ZrHfP₂S₂ [Imm2, #44]
functional: PBEsol
B0: 128 GPa

NbFe₂MgO₆ [P1, #1]
functional: r2SCAN+U
B0: 168 GPa

PdRh₃La₂P₄ [P4̄m2, #115]
functional: r²SCAN
B0: 153 GPa

CuTe₂Cl [P2₁/c, #14]
functional: r2SCAN+rVV10
B0: 23 GPa

BePbN2 [I-42d]
functional: MACE-MPA-0 (machine-learned potential)
B0: 156 GPa

Sc₄HO₃ [Pm3̄m, #221]
functional: r²SCAN
B0: 163 GPa

RuNi₃Si₄ [Pm, #6]
functional: r²SCAN
B0: 196 GPa

K₂Mn(SO₄)₂·2H₂O [P1̄, #2]
functional: r2SCAN+U
B0: 37 GPa

Mn₆Ti₄GeSi [P3̄m1, #164]
functional: PBEsol
B0: 222 GPa

CoCa₄ [Pm3̄m, #221]
functional: HSE06
B0: 26 GPa

Li2IrGa [F-43m]
functional: r²SCAN
B0: 105 GPa

hexaindium heptasulfide [P2₁/m, #11]
functional: r²SCAN
B0: 44 GPa

SrCoAsO₅H [P2₁2₁2₁, #19]
functional: r2SCAN+U
B0: 89 GPa

chromium tantalate [P4̄2₁m, #113]
functional: r2SCAN+U
B0: 235 GPa
measured: CrTaO4 (alloy, P42/mnm): bulk modulus = 181 GPa

Ga₆Mg₂Ba [Immm, #71]
functional: PBEsol
B0: 49 GPa

C₅H₄N₂O₅Sr [P2₁/c, #14]
functional: r2SCAN+rVV10
B0: 51 GPa

Cu₂La₃ [I4/mmm, #139]
functional: SevenNet-l3i5 (machine-learned potential)
remark: doubtful: it relaxed to a cell whose proportions differ from the given one's by over 8%
B0: 43 GPa

Ca2Rh3O8 [C2/m]
functional: r²SCAN
B0: 136 GPa

vanadium digermanide [I4/mmm, #139]
functional: PET-OMAD-S (machine-learned potential)
B0: 139 GPa

bilayer Ruddlesden–Popper La327 [Cmcm, #63]
functional: r2SCAN+U
B0: 156 GPa
measured: bulk modulus = 143.6 GPa (bilayer Ruddlesden-Popper (2222), single crystal, high-pressure single-crystal XRD)

CoPt8 [I4/mmm]
functional: PET-OMat-S (machine-learned potential)
B0: 226 GPa

Al₂GaIn₂P₅ [I4̄m2, #119]
functional: PBEsol
B0: 78 GPa

SrTe₃O₈ [P4₂/m, #84]
functional: r²SCAN
B0: 97 GPa

Rh₃MnSr₂Ge₄ [P4̄m2, #115]
functional: r²SCAN
B0: 96 GPa

C₁₂H₁₃NO [P2₁, #4]
functional: r2SCAN+rVV10
B0: 12 GPa

MgPt2In2 [Pmmn]
functional: r²SCAN
B0: 114 GPa

NiPd3 [Pnnm]
functional: r²SCAN
B0: 179 GPa